Simulation summary

Calculations on valence-band holes in GaGeF5 [Immm, no. 71] with r2SCAN+SOC yield a thermopower at 900 K for a doping level of 1e+18 cm⁻³ of 786 uV/K, a thermopower at 900 K for a doping level of 1e+19 cm⁻³ of 588 uV/K, a thermopower at 900 K for a doping level of 1e+20 cm⁻³ of 390 uV/K and a thermopower at 900 K for a doping level of 1e+21 cm⁻³ of 194 uV/K. With r2SCAN meta-GGA, we obtain for NiCu2Ge [I4/mmm, no. 139] a formation enthalpy of -0.05 eV atom⁻¹. Calculations on Cu3Au4Fe [Pmmm, no. 47] with PET-OMat-S (machine-learned potential) (remark: without LO-TO splitting) yield a highest phonon wavenumber at q = 0 (without LO–TO splitting) of 206 cm⁻¹. With r2SCAN meta-GGA, we obtain for the (112) surface of PrMo2Si2C [P4/mmm] a surface energy σ of 1.81 J/m². Calculations on Ru6Nb5Ta [Cmmm, no. 65] with r2SCAN meta-GGA yield a tantalum 5d density of states at the Fermi energy per eV per tantalum atom of 0.46, a niobium 4d density of states at the Fermi energy per eV per niobium atom of 0.95 and a ruthenium 4d density of states at the Fermi energy per eV per ruthenium atom of 0.72. Calculations on alpha-SnO [P4/nmm, no. 129] (temperature: 300) with Boltzmann equation in the hybrid HSE06+D3 yield a mode-averaged relative phonon linewidth ⟨Γ/ω⟩ (HSE06 + BTE, 300 K) of 4.07 % and an off-diagonal fraction κOD/κL at 300 K from phonon Boltzmann transport at the HSE06 level of 2.62 %. With r2SCAN+U, we obtain for Cr2O(PO4) [C2/c] an RMS atomic displacement (Cr, a axis, 298 K) of 0.062 Å, an rms displacement of Cr along the b axis at 298 K of 0.070 Å, a Cr c-axis RMS displacement at 298 K of 0.074 Å, an RMS atomic displacement (P, a axis, 298 K) of 0.053 Å, an rms displacement of P along the b axis at 298 K of 0.059 Å and a P c-axis RMS displacement at 298 K of 0.058 Å. With r2SCAN meta-GGA, we obtain for FrAmS2O8 [P-1, no. 2] a zz component of the Fr electric-field-gradient tensor in its principal axis system of 13.4 ×10²¹ V/m², a quadrupole asymmetry parameter for francium of 0.29, a zz component of the S electric-field-gradient tensor in its principal axis system of -2.79 ×10²¹ V/m², a quadrupole asymmetry parameter for sulfur of 0.04, an absolute value of eQV_zz/h at the sulfur nucleus of 4.68 MHz and a maximum sulfur nuclear quadrupole resonance (NQR) frequency of 2.34 MHz. Calculations on CaRhPdSn2 [P4/nmm] with r2SCAN meta-GGA yield a colour parameter L* of 83, a CIE 1976 a* coordinate of -3, a b* value of 13 and a C* (CIELAB color) of 13. Calculations on a hydrogen–sulfur defect pair (H(i)–S(N)) in GaN with r2SCAN meta-GGA yield an Eb for S(N)¹⁺ + H(i)¹⁺ -> (S(N)–H(i))²⁺ (positive if bound) of -0.47 eV and an Eb for S(N)¹⁺ + H(i)¹⁻ -> (S(N)–H(i))⁰ (positive if bound) of 0.79 eV. With r2SCAN meta-GGA, we obtain for Ti8FeZn3 [P4/mmm] a nearest-neighbour bond length d(Ti–Fe) of 2.57 Å and a nearest-neighbour bond length d(Ti–Zn) of 2.75 Å. With mBEEF, we obtain for In2K3I5 [I4/mmm, no. 139] a directional harmonic mean hole mass ⟨1/mh*⟩⁻¹ of 0.483 mₑ. Calculations on AlB2-type TaB2 with vdW-DF3-opt2 yield a formation enthalpy of -0.66 eV atom⁻¹. Experimentally, it has a formation enthalpy of -194.7 kJ/mol (298 K, calorimetry). Calculations on Ag2Sb [C2/c, no. 15] with SOGGA11 yield a compression modulus of 65 GPa. With r2SCAN meta-GGA, we obtain for Co2GdSi2 [I4/mmm, no. 139] a colour parameter L* of 72, a CIE 1976 a* coordinate of 1, a b* value of 1 and a C* (CIELAB color) of 2. Calculations on Ba4Te3Se [Pmmm] (at 600 K) with r2SCAN+rVV10 yield a median free path ℓ of the phonons that carry heat of 13 nm, a median vg (heat carriers) of 1.6 km s⁻¹ and a median τ of heat-carrying phonons of 6.8 ps. With r2SCAN meta-GGA, we obtain for GaCu3 [P6_3/mmc, no. 194] a formation enthalpy of -0.10 eV atom⁻¹. With r2SCAN+SOC, we obtain for valence-band holes in cation-ordered rock-salt NbLi3O4 (remark: The holes are so heavy that they may hop rather than move in bands, which the calculation assumes) a thermopower at 600 K for a doping level of 1e+18 cm⁻³ of 900 uV/K, a thermopower at 600 K for a doping level of 1e+19 cm⁻³ of 702 uV/K, a thermopower at 600 K for a doping level of 1e+20 cm⁻³ of 504 uV/K and a thermopower at 600 K for a doping level of 1e+21 cm⁻³ of 307 uV/K. Calculations on Rb2CeSnTe4 [P2/m] with r2SCAN+rVV10 yield a formation enthalpy of -1.13 eV atom⁻¹. Calculations on electron carriers in ZrAlSbO6 [P4_2nm, no. 102] with r2SCAN+SOC yield a thermopower at 600 K for a doping level of 1e+18 cm⁻³ of -599 uV/K, a thermopower at 600 K for a doping level of 1e+19 cm⁻³ of -402 uV/K, a thermopower at 600 K for a doping level of 1e+20 cm⁻³ of -214 uV/K and a thermopower at 600 K for a doping level of 1e+21 cm⁻³ of -84 uV/K. With r2SCAN meta-GGA, we obtain for VCu3Te3S [R3m, no. 160] a powder SHG coefficient of 25.2 pm/V, a maximum SHG coefficient d for parallel pump and harmonic polarizations of 35.4 pm/V and a Miller δ of 0.041 pm/V. Calculations on substitutional cadmium on the yttrium site (Cd(Y)) in AlYO3 [Pnma, no. 62] (1 in 8) with HSE12 yield a computed largest eigenvalue gap in the neighborhood of the Fermi level of 6.138 eV, a computed energy gap between occupied and unoccupied states of 0.513 eV, a net spin magnetic moment per cell of 1 μ_B and a highest spin magnetic moment among all atomic sites of 0.351 μ_B. With r2SCAN meta-GGA, we obtain for Sc3Ir2 [P-3m1] an imaginary part of the dielectric constant due to interband transitions at 3 eV of 11 and an imaginary part of the dielectric constant due to interband transitions at 5 eV of 12. With r2SCAN+rVV10, we obtain for Ra2Cu2PaSe5 [C2/m] a magnetic moment of 0.00 μB/atom.